First-principles data

Rb2AgVSe4 (Fddd, #70) by SevenNet-0 (machine-learned potential) -> volume 32.8 Å^3/atom; vs experiment: volume = 30.71 Å³/atom (diffraction)
Cd4Hg2SeSTe4 (C222, #21), biaxial ε∥ = +0.5%, (001) plane by r²SCAN -> calculated direct band gap 0.332 eV
film of Ti3SiC2(0001) [P6_3/mmc] on Ba4Sb2O(001) [I4/mmm] by r²SCAN+rVV10 -> shortest film–substrate distance 2.67 Å
MgCdHgCuO4 (Cm) by r²SCAN -> net spin moment 0.13 Bohr magnetons per atom
yttrium pentaphosphide (P2_1/m, #11), neutral V(Y), Y-rich growth conditions by r²SCAN -> unrelaxed defect formation energy 7.41 eV
HgAs2 (C2/m) by r²SCAN+rVV10 -> Drude plasma frequency 2.26 eV, root-mean-square Fermi velocity 6.79 ×10⁵ m/s, λ × ρ0 70.9 ×10⁻¹⁶ Ω m², minimum plasma frequency 1.16 eV, largest intraband plasma frequency 3.43 eV, figure of merit ρλ along the optimal transport axis 35.5 ×10⁻¹⁶ Ω m²
LiPtBr4 (P21/c) by HSE -> largest sphere-integrated Pt moment magnitude 0.52 μB, largest sphere-integrated Br moment magnitude 0.15 μB
Co3Ni12Ga (P4/mmm, #123) by r²SCAN -> orbital-resolved DOS at EF for Co 3d (eV⁻¹ per Co atom) 1.30, orbital-resolved DOS at EF for Ni 3d (eV⁻¹ per Ni atom) 0.74, orbital-resolved DOS at EF for Ga 4s (eV⁻¹ per Ga atom) 0.055, orbital-resolved DOS at EF for Ga 4p (eV⁻¹ per Ga atom) 0.17
CsPd2F6 (Fd-3m, #227) by r²SCAN -> net spin moment 0.33 Bohr magnetons per atom
KCaHgSb (P-43m), on the lattice of KBaHgSb by DFT-LDA -> calculated energy gap 0.86 eV
MgTiF6 (R-3), holes by HSE06 with spin–orbit coupling (remark: The holes are so heavy that they may hop rather than move in bands, which the calculation assumes) -> thermopower at 600 K for a doping level of 1e+18 cm⁻³ 893 μV/K, thermopower at 600 K for a doping level of 1e+19 cm⁻³ 695 μV/K, thermopower at 600 K for a doping level of 1e+20 cm⁻³ 497 μV/K, thermopower at 600 K for a doping level of 1e+21 cm⁻³ 298 μV/K
SrSF (Cmce, #64), n-type conduction by HSE06 with spin–orbit coupling -> (PF/τ)_max (300 K) 96 ×10¹⁰ W/(m K² s), (PF/τ)_max (600 K) 140 ×10¹⁰ W/(m K² s), (PF/τ)_max (900 K) 160 ×10¹⁰ W/(m K² s)
W3Se4S2 (P-6m2) by r²SCAN shifted to the HSE06 gap with spin–orbit coupling -> long-wavelength refractive index 3.37, ε∞ 11.4, real refractive index (589 nm) 4.06, long-wavelength Δn 0.730, birefringence Δn at 589 nm 1.347, photon energy at which the direct absorption coefficient reaches 1 μm⁻¹ 1.68 eV
Ag3AsO4 (C2/c) by r²SCAN with spin–orbit coupling (remark: The undoped crystal's own electrons and holes change the coefficient by 10 μV/K or more up to 10¹⁹ per cm³ at 600 K and up to 10²⁰ at 900 K, and the second set's often at heavier doping and lower temperature too. Those values, of which some even have their sign reversed, hang on the gap, and on giving electrons and holes the same relaxation time. r2SCAN usually makes a gap too narrow. HSE06 gives these bands a gap of 1.28 eV) -> intrinsic conductivity per relaxation time σ/τ at 600 K along the least conductive axis 0.13 ×10¹⁸ per Ω m s, intrinsic conductivity per relaxation time σ/τ at 900 K along the least conductive axis 0.75 ×10¹⁸ per Ω m s
SrLaScO4 (Cmc21) by r²SCAN shifted to the HSE06 gap -> long-wavelength refractive index 1.97, ε∞ 3.89, real refractive index (589 nm) 2.01, long-wavelength Δn 0.042, birefringence Δn at 589 nm 0.043, Abbe number (νd) 39
Gd2MoO3(SeO3)3 (P-1, #2) by r²SCAN -> TMF 2.3 K, Weiss temperature -1.3 K, magnon bandwidth 0.18 meV, maximum spin wave speed c_max 0.014 km s⁻¹
HfSiGe2O8 (P2/m) by HLE16 -> mh* (harmonic average over directions) 2.099 m_e
Tl3Cu3Ta2S8 (C2, #5) by r²SCAN+rVV10 -> shear modulus 12.5 GPa, Young's modulus 32.2 GPa, Poisson ratio 0.29, density 6.19 g/cm3, bulk modulus 23.6 GPa, universal anisotropy 1.9
NaTl2RhCl6 (Fm-3m, #225) by r²SCAN+rVV10 -> Vzz at the Na nucleus 0.00 ×10²¹ V/m², Vzz at the Tl nucleus 0.00 ×10²¹ V/m², Vzz at the Rh nucleus 0.00 ×10²¹ V/m², Vzz at the Cl nucleus 17.9 ×10²¹ V/m², EFG asymmetry parameter η at the Cl site 0.00, absolute value of the nuclear quadrupole coupling constant of chlorine 35.4 MHz
(11-20)-oriented MnRhAs surface (P6_3mc, #186), film 4.0 angstroms in thickness by PET-OMat-S (machine-learned potential) -> surface energy γ 1.08 J/m²
Rh2SnSb (Pmn21) by r²SCAN -> unscreened free-carrier plasma energy ħω_p 3.50 eV, minimum unscreened ħω_p over polarizations 2.40 eV, lowest-energy plasmon 17.39 eV, solar absorptance at zero transmittance 49 %, VLT (10 nm film) 24 %, hyperbolic bandwidth 0.08 eV
CoB (Pnma) by WC (remark: doubtful: the average over energy may be far from the value at the Fermi level itself, and can even change the other way) -> density of states within about 0.2 eV of the Fermi energy 0.210 states/eV per atom
Sr2Au3Al6 (P31m, #157), La(Sr), 1/6 substitution by AM05 -> density of states within about 0.4 eV of the Fermi energy 0.433 states/eV per atom
SrNiRhSb2 (P4/nmm, #129) by r²SCAN -> hyperbolic bandwidth 0.00 eV, mean ε2 over 800–2500 nm (interband only, no Drude term) 28